With PW91, we obtain for sodium bismuth sulfide (space group #166) (-1.6% biaxial strain in the (0001) plane) (remark: doubtful) a hole mass (harmonic mean over directions) of 1.166 m_e.
Calculations on Bi₂ZnBa (space group #139) with r2SCAN+rVV10 yield a share of sunlight that a flat surface absorbs of 51 %, a plasmonic quality −ε1/ε2 at 633 nm of 0.00 and a reflectance at 633 nm of 37 %.
With VASP (PBEsol with hybrid band edges), we obtain for BP, doped with 10^17.4 cm⁻³ Be, grown at 1100 °C with anion share 1 a log10 of the holes per cm³ of 17.28, an acceptor level of 0.0792 eV, a log10 of the solubility per cm³ of 18.29 and a supersaturation of -0.372 eV.
In the lab, YNbO4 (monoclinic fergusonite, C2/c) shows a band gap of 4.55 eV (powder, UV-vis diffuse reflectance). With HSE06@PBE, we obtain for yttrium niobate (space group #4) a theoretical band gap of 4.57 eV.
Calculations on CdB2O4 (space group Ama2) with DFT (r2SCAN) yield an energy above competing phases of 24 meV/atom.
With PBEsol with the coupling to phonons, we obtain for HgPdRa (space group #194) a Sommerfeld coefficient γ of 3.16 mJ/(mol K²).
Experimentally, unstrained ZnSe (F-43m) has a thermal conductivity of 18 W/(m K) (polycrystal, CVD) and a thermal conductivity of 19 W/(m K) (300 K). Experimentally, unstrained ZnSe (cubic, F-43m) has a thermal conductivity of 18 W/(m K) (single crystal). With DFT (PBEsol), we obtain for zinc(II) selenide (+2% biaxial strain in the (111) plane) a lowest optical phonon at the zone centre (negative if imaginary) of 199.1 cm⁻¹, a mean lattice thermal conductivity at 300 K of 16.71 W/(m K), a lattice thermal conductivity across the c axis at 300 K of 16.40 W/(m K), a lattice thermal conductivity along the c axis at 300 K of 17.32 W/(m K) and a mean lattice thermal conductivity at 300 K with a single isotope of each element of 17.60 W/(m K).
When AlNaSe2 (C2/c) is measured, the volume is 24.88 Å³/atom (diffraction). With DFT (r2SCAN), we obtain for AlNaSe₂ (space group #122) a volume of 26.2 Å³ per atom.
When Ni0.5Pt0.5 (alloy, Fm-3m) is measured, the ordered moment is 0.28 μB (for Ni, magnetic diffuse neutron scattering) and the saturation moment per atom is 0.22 μB (average moment per atom). Calculations on PtNi (space group #62) with DFT (PBE) yield a largest atomic moment of 0.78 μB, a magnetisation of 0.49 T, a size of the spin polarisation at Fermi level of 74 % and a lead of parallel spins over the best other order of 32 meV per magnetic atom.
With DFT (r2SCAN), we obtain for Ta2CuAl (space group P4/mmm) a lowest optical phonon at the zone centre (negative if imaginary) of 95.34 cm⁻¹.
Calculations on La2Pd2In (space group P4/mbm) with DFT (r2SCAN) yield a density of 8.09 g/cm³, a cohesive energy of 4.59 eV/atom and a states at Fermi level of 0.62 per eV per atom.
With LDA (VWN), we obtain for D03 AlCu₃ (+1.6% biaxial strain in the (001) plane) a theoretical band gap of 0.00 eV.